In experiments on PbSeO4 (P21/c), the band gap is 4.3 eV (powder, diffuse reflectance). HSE06 predicts that monazite-type lead selenate has a computed band gap of 5.0 eV.
HSEsol predicts that Ag16Mg7PdSi8Se32 (P1) has a computed band gap of 0.7 eV.
HSE06 gives Ga3Sc2In2N7 (I4/mmm) a computed band gap of 1.8 eV.
Experimentally, Cu3SbS4 (I-42m) has a band gap of 0.74 eV (famatinite, 298 K). HSE06 gives famatinite (Cu3SbS4) (remark: doubtful) a computed band gap of 0.4 eV.
HSE03 predicts that TaCr7 (I4/mmm) has a computed band gap of 0.0 eV.
r2SCAN predicts that LaRhIrGa2 (P4/nmm) has a computed band gap of 0.0 eV.
mTASK gives Zr2Ag (Cmmm) (cell parameters taken from Ti2Ag) a computed band gap of 0.0 eV.
LDA gives KAg2PTe4 (I-42m) a computed band gap of 0.2 eV.
HSE06 gives ZrTi2N4 (Cmcm) a computed band gap of 0.0 eV.
HSE06 predicts that Ca2Pt3Ge (R-3m) has a computed band gap of 0.0 eV.
When unstrained GeO2 (hexagonal, quartz type, P3121) is measured, the band gap is 6.6 eV. HSE06 predicts that hexagonal germanium dioxide ((0001) in-plane biaxial strain of +3%) has a computed band gap of 5.4 eV.
HSE06 gives ZnInAlSe4 (I-4) a computed band gap of 2.5 eV.
HSE06 gives Ga2Al2SnSb2Se (Fmm2) a computed band gap of 0.9 eV.
HSEsol predicts that CdAlSiN3 (P21) (+3% (100) biaxial strain, out-of-plane dimension fixed) has a computed band gap of 3.1 eV.
HSE06 predicts that Na5AuSe12 (P21) has a computed band gap of 1.5 eV.
r2SCAN+SOC gives Fe7AlN2 (P4/mmm) a computed band gap of 0.0 eV.
HSE06 predicts that KSnCl3 (potassium trichlorostannate) (R3c) has a computed band gap of 4.2 eV.
r2SCAN predicts that FePd6Sb (P4/mmm) ((001) in-plane biaxial strain of +3%) has a computed band gap of 0.0 eV.
DD-r2SCANH with spin-orbit coupling gives orthorhombic ZnSiN2 (Pna21) a computed band gap of 5.6 eV.
HSE12s predicts that Ca2LiZn3Al4 (P-4m2) has a computed band gap of 0.0 eV.
HSE06 predicts that InTaO4 (indium tantalate) (Cmmm) ([100] axis strained uniaxially by +1%) has a computed band gap of 4.0 eV.
DD-RSH-CAM with spin-orbit coupling gives Hf3TeS5 (P31m) a computed band gap of 1.5 eV.
HSE06 gives Ca6GeO8 (Fm-3m) a computed band gap of 4.4 eV.
HSE06 gives KAl5S8 (C2/m) a computed band gap of 3.2 eV.